1. BaK2S2 (P-3m1): HSE06 hybrid DFT calculated smallest direct gap 3.76 eV, mass density 2.83 g/cm3, energy above the lowest-energy combination of other phases 52 meV per atom
2. palmierite-type strontium orthovanadate: GW (G₀W₀@r²SCAN) calculated smallest direct gap 6.33 eV, quasiparticle residue at the top of the valence band 0.76, renormalisation factor Z at the conduction-band minimum 0.76, calculated fundamental gap including spin–orbit effects 6.15 eV, calculated Eg^dir (with SOC) 6.33 eV; vs measured: optical gap = 3.85 eV (rhombohedral, fundamental absorption boundary, optical absorption)
3. Tm5Ho3N8 (R-3m): HSE06 hybrid DFT (remark: 4f levels left out) calculated smallest direct gap 0.96 eV
4. orthorhombic vanadium(V) oxide (Pmmn), on the r2SCAN+rVV10 structure: HISS calculated smallest direct gap 4.38 eV; vs measured: smallest direct gap = 2.3 eV (powder, diffuse reflectance)
5. MoTlCl5 (P-1): HSE06 hybrid DFT calculated smallest direct gap 1.52 eV
6. SrEuAg2Sb2 (P-3m1): HSE06 hybrid DFT calculated smallest direct gap 0.84 eV
7. W2U2Cs2O13 (P-1): HSE06 hybrid DFT calculated smallest direct gap 3.94 eV, calculated fundamental gap including spin–orbit effects 3.70 eV, calculated Eg^dir (with SOC) 3.74 eV
8. IrSiSe (P21/c): HSE06 hybrid DFT calculated smallest direct gap 1.74 eV, calculated fundamental gap including spin–orbit effects 1.59 eV